Task: estimate the r2SCAN, harmonic result for Sc3GeSe2 (space group Immm).
Answer: highest r2SCAN phonon frequency 256 cm^-1, lowest r2SCAN vibrational frequency among modes that double the unit cell (negative for an imaginary mode) 74 cm^-1, ratio of the frequencies just above and just below the lowest phonon gap in r2SCAN (1 for a gapless spectrum) 1, RMS displacement of Ge along one axis at 0 K (r2SCAN) 0.039 Å, Ge phonon band center from r2SCAN 180 cm^-1 and mean force constant of Ge (r2SCAN) 155 N/m

Task: estimate the PBEsol result for Ta3VPt4Al4 (space group P-43m).
Answer: ΔE_f -0.61 eV per atom

Task: estimate the r2SCAN result for BaAg2HfF8 (space group P2/m).
Answer: shear modulus G 14.0 GPa, E 37.7 GPa, Poisson ratio (ν) 0.35, density 5.84 g cm⁻³, bulk modulus under hydrostatic loading 34.2 GPa and Ranganathan–Ostoja-Starzewski anisotropy index 2.0

Q: What does HSE06 give for AcNiH4 (space group P21/m)?
A: The size of the largest magnetic moment inside any nickel atomic sphere is 0.68 μ_B.

Task: estimate the r2SCAN result for pyrite-type silicon diphosphide (space group Pa-3) (remark: without LO-TO splitting).
Answer: highest Γ-point phonon frequency 489 cm^-1
In experiments on SiP2 (Pa-3), the highest zone-centre phonon is 485 cm⁻¹ (Raman scattering).

Task: estimate the r2SCAN with HSE06 band edges result for an O-on-N substitution (O_N) in Sr5Ti2N6 (space group C2/c) (8f site at (0.06, 0.48, 0.38), most favorable growth conditions for the defect) (remark: further charges may be stable).
Answer: formation energy (charge +1, Fermi level at VBM) -1.13 eV and formation energy (charge 0, Fermi level at VBM) 1.08 eV

Q: What does r2SCAN+rVV10 give for I4/mmm Ba2ZrS4(001) on P42/mnm SnO2(100)?
A: The work of separation W_sep is 0.969 J/m², the shortest film–substrate distance is 2.46 Å and the potential step due to the interface dipole is -2.76 eV.

Q: What does HSE06 give for chalcopyrite zinc tin nitride?
A: The computed E_gap is 1.19 eV.

Q: What does r2SCAN give for Zr2PdCu3In2 (space group P-4m2)?
A: The B_0 is 135 GPa.

Task: estimate the r2SCAN result for an isolated Ba solute atom in chromium gallium carbide (space group P63/mmc) (remark: it replaces Cr; with a chemical potential of -0.17 eV for the replaced atom).
Answer: ΔH_sol (elemental solute reference) 3.30 eV

Q: What does r2SCAN+D3(BJ)-ATM give for CsAuF6 (space group R-3)?
A: The ΔE_f is -1.73 eV per atom.

Q: What does r2SCAN with HSE06 band edges give for Al on Zn's site in YZnPO (space group R-3m) (in the growth that favours it most)?
A: The formation energy (charge +1, Fermi level at VBM) is 0.48 eV, the formation energy (charge 0, Fermi level at VBM) is 2.30 eV and the formation energy (charge -1, Fermi level at VBM) is 4.15 eV.

Q: What does MACE-MPA-0 (machine-learned potential) give for Ba2IrCuS6 (space group I4/m)?
A: The volume per atom is 23.2 Å^3/atom.

Q: What does r2SCAN give for MnIr3Al2 (space group P-3m1)?
A: The cell length a is 4.250 Å, the c lattice constant is 5.219 Å, the density is 13.95 g cm⁻³, the mean nearest-neighbor separation is 2.592 Å and the mean Mn–neighbor distance (8 nearest neighbors) is 2.614 Å.

Q: What does r2SCAN give for Sm2US5 (space group Pnma)?
A: The average phonon frequency ⟨ω⟩ is 181 cm^-1, the Θ_D from the first moment of the phonon DOS is 348 K, the maximum phonon gap is 0 cm^-1, the phonon zero-point energy E_ZP is 33.7 meV atom⁻¹ and the mass-specific isochoric heat capacity at 298 K is 0.265 J/(g K).

Task: estimate the r2SCAN result for LiO2 (space group Immm).
Answer: N(E) within ~0.2 eV of E_F 0.337 states/eV per atom, direction-averaged Drude plasma frequency 3.401 eV and directionally averaged resistivity–mean free path product 15.88 10⁻¹⁶ Ω m²

Task: estimate the Stillinger-Weber (force field) result for Zn7S2Te5 (space group R3m) (remark: without LO-TO splitting).
Answer: highest Γ-point phonon frequency 406 cm^-1

Task: estimate the r2SCAN+rVV10 result for bismuth-II.
Answer: interband part of Im ε(ω) at a photon energy of 3 eV 7.9 and interband part of Im ε(ω) at a photon energy of 5 eV 3.6

Task: estimate the r2SCAN result for Mn2Pd8Sn (space group C2/m).
Answer: Mn-projected spin moment magnitude from a calculation with spin-orbit coupling 4.15 μ_B

Task: estimate the r2SCAN result for Sc2Cu3 (space group Fdd2).
Answer: (ρλ)_max (worst transport axis) 18.2 ×10⁻¹⁶ Ω m²

Q: What does r2SCAN give for Yb2Cu4As3 (space group P-62m)?
A: The ⟨V_Bader⟩(Yb) is 15.5 Å³, the ⟨V_Bader⟩(Cu) is 13.7 Å³ and the ⟨V_Bader⟩(As) is 21.9 Å³.

Q: What does PBEsol give for In5Al2N3Sb4 (space group R3m)?
A: The ΔE_f is 0.23 eV per atom.

Q: What does r2SCAN with independent particles and r2SCAN's gap give for LiPr2FeO6 (space group P21/c) (gap: own, wavelength: 633, thickness: 200)?
A: The spread of the absorption onset energy E_onset between polarisations is 0.19 eV, the absorption coefficient at 633 nm is 19.08 per μm, the photovoltaic efficiency limit for an absorber thickness of 200 nm is 25.3 % and the ε_∞ (IPA) is 7.36.

Q: What does r2SCAN give for 60SnO2·17.6In2O3·22.4WO3 glass (remark: a learned potential made the glass)?
A: The ε_s is 17.4.

Task: estimate the r2SCAN+U+rVV10 shifted to the HSE06 gap result for CsCrPuCl6 (space group C2).
Answer: long-wavelength limit of the optical refractive index n_∞ 1.65, ε_inf 2.71, n(589 nm) 1.67, birefringence in the long-wavelength limit 0.042, Δn(589 nm) 0.052 and constringence 31

Q: What does r2SCAN+U, scaled to measurement give for Li2ZnF4 (space group R-3)?
A: The r²SCAN+U emission energy E_em of Mn²⁺ is 1.97 eV.

Q: What does r2SCAN+rVV10 give for C20H16N2O8 (space group P-1)?
A: The electron occupation of the 2p subshell per carbon atom is 2.6, the mean energy of the filled carbon 2p states measured from the valence band edge is -4.82 eV, the electron occupation of the 1s subshell per hydrogen atom is 0.6, the mean energy of the filled hydrogen 1s states measured from the valence band edge is -5.85 eV, the electron occupation of the 2p subshell per oxygen atom is 4.6 and the mean energy of the filled oxygen 2p states measured from the valence band edge is -3.82 eV.

Q: What does r2SCAN give for TiV2Se4 (space group C2/m)?
A: The mean local plus induced spin moment per V atom is 2.33 μ_B.

Task: estimate the r2SCAN result for Y4CuZn (space group P4/mmm).
Answer: density 5.169 g cm⁻³, mean nearest-neighbor separation 3.022 Å, cell length a 3.527 Å, c lattice constant 12.52 Å and mean bond length between the Cu site and its 8 nearest neighbours 3.004 Å

Task: estimate the r2SCAN result for V4P2N (space group Pbam).
Answer: interband part of Im ε(ω) at a photon energy of 0.5 eV 86, interband part of Im ε(ω) at a photon energy of 0.75 eV 56, interband part of Im ε(ω) at a photon energy of 1 eV 46, interband part of Im ε(ω) at a photon energy of 1.25 eV 39, interband part of Im ε(ω) at a photon energy of 1.5 eV 31 and interband part of Im ε(ω) at a photon energy of 2 eV 26

Q: What does r2SCAN+rVV10 give for NF3·3HF (space group P1)?
A: The density is 2.03 g cm⁻³, the energy relative to the most stable decomposition products is 28 meV atom⁻¹ and the cohesive energy (E_coh) is 2.92 eV per atom.

Task: estimate the r2SCAN with hybrid band edges result for amorphous Y0.6Ga0.4O1.5 on monolayer MoTe2 (remark: a learned potential made the glass; this method failed its lab check).
Answer: electron tunneling barrier 1.876 eV and hole tunneling barrier 2.233 eV